| Formula | Symmetry | Functional | Remark | Bulk modulus B [GPa] | expt. |
|---|---|---|---|---|---|
| Sr2Co3 | P-3m1, no. 164 | r²SCAN+rVV10 | - | 41 | - |
| Sr3Ca3As4P2 | P-62m, no. 189 | r²SCAN+rVV10 | - | 50 | - |
| BiTiO3 | P63/mmc | SevenNet-0 (machine-learned potential) | - | 145 | - |
| LiSmAg2P2 | P-3m1 | PET-OMat-S (machine-learned potential) | - | 78 | - |
| MnCo2As | Cmcm, no. 63 | r²SCAN | - | 126 | - |
| C20H28Ag2N4O10S2 | P-1, no. 2 | r²SCAN+rVV10 | - | 17 | - |
| Sn2Pb3Si3 | Amm2, no. 38 | SevenNet-l3i5 (machine-learned potential) | - | 45 | - |
| LaHf4Se8 | R-3m, no. 166 | r²SCAN+rVV10 | - | 54 | - |
| HfCu4In | F-43m | r²SCAN | - | 145 | - |
| BaAl4Sb2O12 | I4/m, no. 87 | r²SCAN | - | 164 | - |
| La6NiBi2 | P-62m, no. 189 | r²SCAN+rVV10 | - | 45 | - |
| GeGaSbSe | P3m1, no. 156 | BEEF-vdW | - | 16 | - |
| FeNi5 | P-62m | SevenNet-0 (machine-learned potential) | - | 180 | - |
| KBTiO4 | I-4, no. 82 | PET-OMat-S (machine-learned potential) | doubtful: the cell is unstable against strain in DFT | 55 | - |
| Ni4InSn7 | Amm2 | GGA-PBEsol | - | 102 | - |
| La2ScAl | P21/m, no. 11 | r²SCAN | - | 42 | - |
| SrMgAg2 | R-3m, no. 166 | r²SCAN | - | 37 | - |
| CaAuGaAl2 | I4mm | r²SCAN | - | 82 | - |
| Hf2FeIr | P4/mmm, no. 123 | GGA-PBEsol | - | 202 | - |
| PbTi(PO4)2 | C2/c, no. 15 | r²SCAN | - | 62 | - |
| YPt2In5 | Immm, no. 71 | r²SCAN | - | 95 | - |
| CaAg2Sn2 | I4/mmm | PET-OMat-S (machine-learned potential) | - | 48 | - |
| YMg2Pd4Zn | R-3m, no. 166 | r²SCAN | - | 101 | - |
| K3Sr3P2Sb | P-62m, no. 189 | GGA-PBEsol | - | 29 | - |
| magnesium tin nitride (MgSnN2) | I-42d, no. 122 | r²SCAN | - | 134 | - |
| Ba2CuF7 | C2/c | r²SCAN | - | 50 | - |
| ZrHfNb2N4 | P3m1 | MACE-MPA-0 (machine-learned potential) | - | 315 | - |
| CrMnFeAl | R3m, no. 160 | r²SCAN | - | 104 | - |
| pyrochlore Y2Ti2O7 | Fd-3m | r²SCAN | - | 204 | bulk modulus = 204 GPa (high-pressure X-ray diffraction) |
| FrRb2Ag3Sb2 | R-3m, no. 166 | r²SCAN | - | 19 | - |
| Mn4OF6 | P42/nmc, no. 137 | r²SCAN+U | - | 110 | - |
| Ag2ZnSiS4 | Pc, no. 7 | r²SCAN | - | 67 | - |